Simulation summary

Sr$_9$Bi$_3$N$_2$ (space group P$\bar{3}$m1) was studied in r²SCAN+rVV10, where its shear modulus equals 25.4 GPa, its Young's modulus equals 61.9 GPa, its Poisson ratio equals 0.22, its density equals 5.48 g/cm³, its hydrostatic bulk modulus equals 36.4 GPa and its universal anisotropy index equals 0.34. Cs$_2$ScI$_5$ (space group P4/mmm) was studied in PET-OMAD-S (machine-learned potential), where its elastic constant C44 equals 1.86 GPa, its Poisson's ratio (Hill average) equals 0.315, its longitudinal speed of sound in a polycrystal equals 1.856 km/s, its transverse speed of sound in a polycrystal equals 0.965 km/s and its elastic Debye temperature equals 88.89 K. Within r²SCAN with HSE06 band edges, Zr at the La position in LaInS$_3$ (space group Pnma) (optimal growth conditions for forming the defect) (remark: further charges may be stable) is found to have a formation energy with Fermi level at valence band top (charge +2) of 0.37 eV and a formation energy with Fermi level at valence band top (charge -1) of 4.03 eV. La$_2$Pt (space group Pnma) was studied in r2SCAN meta-GGA, where its width of hyperbolic range equals 0.00 eV and its mean interband ε2 from 800 to 2500 nm equals 40. Within r2SCAN meta-GGA, Hf$_2$Zr$_4$C$_3$S$_3$ (space group C2/c) is found to have a plasma frequency of 3.15 eV, a rms Fermi velocity of 5.97 ×10⁵ m/s, a resistivity times mean free path of 30.9 ×10⁻¹⁶ Ω m², a lowest plasma frequency of 2.18 eV, a highest plasma frequency of 3.54 eV and a resistivity times mean free path along best axis of 24.7 ×10⁻¹⁶ Ω m². Within r2SCAN meta-GGA, Ni$_5$ZnGa$_2$ (space group I4/mmm) is found to have a field gradient Vzz (Zn) of 1.83 ×10²¹ V/m², a field gradient's asymmetry (Zn) of 0.00, a quadrupole coupling size (Zn) of 5.39 MHz, a highest NQR line (Zn) of 1.62 MHz, a field gradient Vzz (Ga) of -1.38 ×10²¹ V/m² and a field gradient's asymmetry (Ga) of 0.00. Within r2SCAN meta-GGA, LaIrPdP$_2$ (space group P4/nmm) (remark: metallic, and in good metals electrons carry most of the heat) is found to have a bulk over shear modulus of 2.21, a longitudinal sound speed of 5.16 km/s, a transverse sound speed of 2.74 km/s, a mean sound speed of 3.07 km/s, a Debye temperature of 351 K and a minimum lattice thermal conductivity of 0.88 W/(m K). Within HSE06 with spin–orbit coupling, electrons in Bi2Te3-type In2Te3 (space group R-3m) is found to have a highest power factor over relaxation time (900 K) of 2.5 ×10¹⁰ W/(m K² s). Valence-band holes in Li$_4$Sr$_3$Sb$_4$ (space group Immm) was studied in r²SCAN with spin–orbit coupling (remark: The undoped crystal's own electrons and holes change the coefficient by 10 μV/K or more up to 10²⁰ per cm³ at 300 K, up to 10²¹ at 600 K and up to 10²¹ at 900 K, and the second set's often at heavier doping and lower temperature too. Those values, of which some even have their sign reversed, hang on the overlap, and on giving electrons and holes the same relaxation time. r2SCAN can close a real gap. HSE06 gives these bands no gap), where its Seebeck coefficient at 600 K (doping 1e+18 per cm³) equals -6 μV/K, its Seebeck coefficient at 600 K (doping 1e+19 per cm³) equals -6 μV/K, its Seebeck coefficient at 600 K (doping 1e+20 per cm³) equals 1 μV/K and its Seebeck coefficient at 600 K (doping 1e+21 per cm³) equals 35 μV/K. Within r2SCAN meta-GGA, a dilute Ir impurity in orthorhombic tricopper germanide (remark: it replaces Cu) is found to have a heat of solution at saturation of 0.69 eV and a change of volume of 3.4 Å³ per solute atom. YbNiC$_2$ (space group Amm2) was studied in r2SCAN meta-GGA, where its log moment slope with log volume equals -0.91 and its hydrostatic bulk modulus equals 130 GPa. Within r2SCAN meta-GGA, Ti$_3$TeO$_8$ (space group P1) is found to have a strongest Raman line of 712 cm-1, a strongest Raman line percent of area of 20, a strongest Raman line efficiency of 140 ×10⁻⁹ per cm per sr, a total Raman efficiency of 670 ×10⁻⁹ per cm per sr and a mean electronic permittivity of 3.52. Within r2SCAN meta-GGA, AgCu$_2$PS$_4$ (space group Pmn2$_1$) is found to have a strongest infrared line of 480 cm-1, a strongest infrared line's intensity of 509 km/mol, a total infrared intensity of 1763 km/mol and a highest polar longitudinal frequency of 514 cm-1. Within r²SCAN+rVV10 with HSE06 band edges, C at the As position in CdInAsS (space group R3m) (optimal growth conditions for forming the defect) is found to have a formation energy with Fermi level in mid gap of 2.63 eV. Within r²SCAN+rVV10, Ba$_8$RhCu$_2$ (space group C2/m) is found to have a resistivity times mean free path along worst axis of 87.1 ×10⁻¹⁶ Ω m² and a spin polarisation of current of -3 %. Within vdW-DF3-opt2, ScRhAu$_2$ (space group I$\bar{4}$m2) is found to have a density of states within about 0.4 eV of the Fermi level of 0.477 states/eV per atom. Within r²SCAN+U, MnTiSnO6 (space group P42nm) is found to have an energy above hull of 44 meV/atom, a density of 5.53 g/cm³ and a formation energy with spin-orbit coupling of -2.326 eV/atom. MnGeF$_4$ (space group Pmn2$_1$) was studied in r²SCAN+U, where its nearest neighbours (Ge–F) equals 1.88 Å and its nearest neighbours (Mn–F) equals 2.06 Å. Within r2SCAN meta-GGA, Rb$_4$PdSi$_2$O$_7$ (space group P$\bar{1}$) is found to have an electrons per atom (filled shells, Rb 4p) of 6.0, a band centre from the valence band top (filled shells, Rb 4p) of -10.01 eV, an electrons per atom (filled shells, Pd 4d) of 8.6, a band centre from the valence band top (filled shells, Pd 4d) of -1.61 eV, an electrons per atom (filled shells, Si 3p) of 0.9 and a band centre from the valence band top (filled shells, Si 3p) of -4.56 eV. RuPd$_2$Pt$_8$ (space group C2/m) was studied in r²SCAN with spin–orbit coupling, where its spin magnetisation equals 0.35 T. Within r2SCAN meta-GGA, Sc$_2$Cu$_4$Zn$_5$ (space group Fmmm) is found to have a reflectance (450 nm) of 48 %, a reflectance (550 nm) of 60 %, a reflectance (633 nm) of 65 % and a reflectance (650 nm) of 66 %. Within r2SCAN meta-GGA, Ta$_2$MnRu$_3$ (space group P4/mmm) is found to have a shear modulus of 105 GPa, a Young's modulus of 271 GPa, a Poisson ratio of 0.29, a density of 13.1 g/cm³, a hydrostatic bulk modulus of 212 GPa and a universal anisotropy index of 0.14. Within DFT (PBEsol), WIn$_2$OF$_5$ (space group I4mm) (at 12 GPa) is found to have a theoretical band gap of 0.00 eV. Au2InSn4 (space group R-3m) was studied in HSE06 hybrid DFT (remark: doubtful), where its density of states within about 0.2 eV of the Fermi level equals 0.366 states/eV per atom. NiGaF$_6$ (space group R$\bar{3}$) (600 K) was studied in r²SCAN+U, where its cubic forces at classical thermal displacements percent of harmonic equals 26, its four phonon percent of heat carrying phonons scattering equals 14 and its tunnelling percent of conductivity equals 12. ordered Mg$_{0.2}$Hg$_{0.4}$Cd$_{0.4}$Te (space group R3m) (gap: HSE06, wavelength: 589, thickness: 30) was studied in r²SCAN+rVV10 with independent particles and HSE06's gap, where its spread of the onset of absorption between polarisations equals 0.22 eV, its absorption coefficient at 589 nm equals 9.40 per μm, its limiting solar efficiency of a film 30 nm thick equals 8.1 % and its electronic permittivity by independent particles equals 8.65. CsHgIrF6 (space group P312) was studied in r2SCAN meta-GGA, where its field gradient Vzz (Cs) equals -7.72 ×10²¹ V/m², its field gradient's asymmetry (Cs) equals 0.00, its quadrupole coupling size (Cs) equals 0.640 MHz, its highest NQR line (Cs) equals 0.137 MHz, its field gradient Vzz (F) equals 13.1 ×10²¹ V/m² and its field gradient's asymmetry (F) equals 0.74. Within r²SCAN with HSE06 band edges, a native Ca interstitial in parawollastonite (monocalcium silicate) (space group P2$_1$/c) (remark: further charges may be stable) is found to have a transition level above valence band (+2/+1) of 5.77 eV, a transition level below conduction band (+2/+1) of 0.94 eV, a transition level above valence band (+1/0) of 6.03 eV and a transition level below conduction band (+1/0) of 0.68 eV. Within r²SCAN+rVV10, C$_{18}$H$_{10}$F$_{12}$I$_2$N$_2$ (space group P$\bar{1}$) is found to have an elastic constant (C11) of 22.8 GPa, an elastic constant (C12) of 11.6 GPa, an elastic constant (C13) of 11.5 GPa, an elastic constant (C22) of 27.7 GPa, an elastic constant (C23) of 15.8 GPa and an elastic constant (C33) of 21.2 GPa. Within r²SCAN+rVV10, La2RhSe (space group R-3m) is found to have a colour CIELAB (L*) of 67, a colour CIELAB (a*) of 3, a colour CIELAB (b*) of -4 and a colour CIELAB (C*) of 5. Within HSE06+D3, C$_3$H$_5$NS$_2$ (space group P$\bar{1}$) (at 1.5 GPa) is found to have a lattice constant a of 5.263 Å, a lattice constant b of 6.252 Å, a lattice constant c of 7.444 Å, a density of 1.747 g/cm³, a mean distance to the nearest neighbour of 1.208 Å and a shortest distance from S to its first shell of neighbours of 1.664 Å. As measured, C3H5NS2 (P-1) has a = 5.484, b = 6.5, c = 7.676 Å (single crystal, 150 K, single-crystal diffraction, on the paper's own axes). PbSi$_7$C$_3$Ge$_5$ (space group R3m) was studied in HSE06 hybrid DFT (remark: doubtful: it includes the strain energy of another functional's geometry), where its formation energy equals 0.43 eV per atom.